Computed values

Within r2SCAN meta-GGA, NaGd(SO4)2·H2O (P3221) is found to have a field gradient Vzz (Na) of -0.95 ×10²¹ V/m², a field gradient's asymmetry (Na) of 0.58, a quadrupole coupling size (Na) of 2.39 MHz, a highest NQR line (Na) of 1.26 MHz, a field gradient Vzz (Gd) of 5.20 ×10²¹ V/m² and a field gradient's asymmetry (Gd) of 0.77. Within r2SCAN meta-GGA, CrFeGaC (P-3m1) is found to have a field gradient Vzz (Cr) of 1.30 ×10²¹ V/m², a field gradient's asymmetry (Cr) of 0.00, a quadrupole coupling size (Cr) of 4.73 MHz, a highest NQR line (Cr) of 2.36 MHz, a field gradient Vzz (Fe) of -5.19 ×10²¹ V/m² and a field gradient's asymmetry (Fe) of 0.00. Within r2SCAN meta-GGA, Cu2V2O7 (P-1) is found to have a hole mass (at 37° from the normal to the ac plane) of 2.5 m_e, a hole mass (at 44° from the normal to the bc plane) of 4.0 m_e and a hole mass (at 47° from the normal to the bc plane) of 36 m_e. Within r2SCAN+U+rVV10, MnI2 (P-3m1) (at 300 K) is found to have a median free path (heat carriers) of 12 nm, a median speed (heat carriers) of 1.6 km/s and a median lifetime (heat carriers) of 6.2 ps. Ga7AlSb8 (F-43m) was studied in AMSET without the carriers' screening of phonons (r2SCAN's bands fitted to HSE06's, with spin-orbit coupling), where its Seebeck coefficient with 10¹⁹ holes per cm³ at 900 K by AMSET equals 367 μV/K, its rate at which polar phonons scatter holes in the pure crystal at 900 K equals 16.3 per ps, its share of polar phonons in the pure crystal's scattering of holes at 900 K equals 71 % and its conductivity with 10¹⁹ holes per cm³ at 900 K by AMSET equals 245 S/cm. Within r2SCAN meta-GGA, Y4O4Se3 (Amm2) (remark: signs depend on the cell's orientation) is found to have a piezoelectric stress coefficient (e15) of 1.24 C/m², a piezoelectric stress coefficient (e24) of -0.13 C/m², a piezoelectric stress coefficient (e31) of 0.10 C/m², a piezoelectric stress coefficient (e32) of -0.06 C/m² and a piezoelectric stress coefficient (e33) of 0.02 C/m². SnTa2MoSe3S3 (P63) was studied in r2SCAN, of the electrons alone, at long wavelengths, where its birefringence equals 0.665 and its refractive index equals 3.626. Mn3Co4Ge6 (Cmm2) was studied in r2SCAN meta-GGA, where its plasma frequency equals 2.71 eV, its rms Fermi velocity equals 3.79 ×10⁵ m/s, its resistivity times mean free path equals 28.8 ×10⁻¹⁶ Ω m², its lowest plasma frequency equals 1.82 eV, its highest plasma frequency equals 3.82 eV and its resistivity times mean free path along best axis equals 15.5 ×10⁻¹⁶ Ω m². Within r2SCAN meta-GGA, BaCaTa2O7 (Immm) is found to have a bulk modulus of 140 GPa. Within r2SCAN+U shifted to the HSE06 gap, TlUV2O8 (P-3m1) is found to have a refractive index at 589 nm (across c) of 2.00 and a refractive index at 589 nm (along c) of 2.07. Within HSE06 hybrid DFT, trirutile Bi2MgO6 is found to have a computed band gap of 1.21 eV. In experiments on it, the band gap is 1.66 eV (trirutile, powder, UV-Vis diffuse reflectance). FeSe2F2 (Cmmm) was studied in HSE06 hybrid DFT, where its computed band gap equals 0.00 eV. Within r2SCAN meta-GGA, double perovskite NaLa2OsO6 is found to have an energy of formation of -2.65 eV/atom. MgRhGe2 (Cmcm) was studied in r2SCAN meta-GGA, where its volume equals 16.5 Å³/atom. glassy (SiO2)0.473(Al2O3)0.183(HfO2)0.343 was studied in r2SCAN+rVV10 (remark: a learned potential made the glass; this method failed its lab check; its conductivities tend to be low), where its Allen-Feldman thermal conductivity at 300 K equals 0.732 W/(m K) and its thermal diffusivity at 300 K equals 0.345 mm²/s. MgY2InO (P4/mmm) was studied in HSE06 hybrid DFT, where its computed band gap equals 0.00 eV. Within DFT (PBEsol), DyCuOSe (P4/nmm) is found to have an energy of formation of -1.95 eV/atom. Within r2SCAN meta-GGA, RbSb2(PO4)(SO4)2 (P-1) is found to have a bulk over shear modulus of 1.73, a longitudinal sound speed of 3.62 km/s, a transverse sound speed of 2.07 km/s, a mean sound speed of 2.30 km/s, a Debye temperature of 279 K and a minimum lattice thermal conductivity of 0.72 W/(m K). Within HISS, Sc2ZrIn (P4/mmm) is found to have a lowest optical phonon at the zone centre (negative if imaginary) of 115.4 cm⁻¹. A lithium interstitial defect (Li_i) in monoclinic HfO2 was studied in PBE0, where its metastable transition level above valence band (+1/0) equals 5.83 eV. Within r2SCAN+rVV10 and r2SCAN, SrCd2Sb2 (P-3m1) is found to have an electron Frohlich coupling of 0.298, an electron polaron binding of 5.8 meV, an electron polaron mass of 0.12 m_e, a hole Frohlich coupling of 0.371, a hole polaron binding of 7.3 meV and a hole polaron mass of 0.26 m_e. HfPtGa (P-62c) was studied in r2SCAN meta-GGA, where its plasma frequency equals 1.82 eV, its rms Fermi velocity equals 2.49 ×10⁵ m/s, its resistivity times mean free path equals 40.5 ×10⁻¹⁶ Ω m², its lowest plasma frequency equals 1.07 eV, its highest plasma frequency equals 2.77 eV and its resistivity times mean free path along best axis equals 19.6 ×10⁻¹⁶ Ω m². Within r2SCAN meta-GGA, the (001) face of CuNbTe2 (P21/m) (top layer Cu, then Te) is found to have an outer atoms move out from slab middle (Cu) of -0.30 Å. a-TaAlTiOx (Ta:Al:Ti = 54:29:17) was studied in r2SCAN with HSE06's shift (remark: a learned potential made the glass), where its computed Tauc gap equals 4.495 eV and its refractive index at 633 nm equals 2.027. Within SevenNet-0 (machine-learned potential), KNO2 (Imm2) is found to have an energy of formation of -1.00 eV/atom. As measured, KNO2 (rhombic) has a formation enthalpy of -88.39 kcal/mol, or -0.9582 eV/atom (298 K). LiMgSc5V2N8 (P3m1) was studied in r2SCAN meta-GGA, where its largest atomic moment equals 1.35 μB. Within r2SCAN meta-GGA, the (010) face of Sr2YRhO6 (P21/c) (top layer O, then O and Sr) is found to have a moment within spheres of topmost atoms (Rh) of 0.82 μB. CsMoF7 (Pa-3) was studied in HSE06 hybrid DFT, where its computed band gap equals 5.36 eV. Sc2RuAl3 (R-3m) was studied in r2SCAN meta-GGA, where its permittivity at 633 nm (ε1) equals -3.6 and its permittivity at 633 nm (ε2) equals 16. MoO2F2 (Pmc21) was studied in r2SCAN meta-GGA, where its refractive indices for light polarised (along a) equals 1.389, its refractive indices for light polarised (along b) equals 1.681 and its refractive indices for light polarised (along c) equals 1.705. Within DFT-LDA, Zn2GeSiSbP3 (P1) (remark: doubtful) is found to have a mean electron mass of 0.18 m_e. Tellurium-site bismuth (Bi_Te) in Cd3SSeTe (Cc) (1 of 6 replaced) was studied in r2SCAN meta-GGA, where its lattice constant a equals 13.18 Å, its lattice constant b equals 7.601 Å, its lattice constant c equals 8.265 Å, its mean distance from the doped site to its 4 nearest neighbours equals 2.855 Å and its change in volume per atom equals 0.378 %.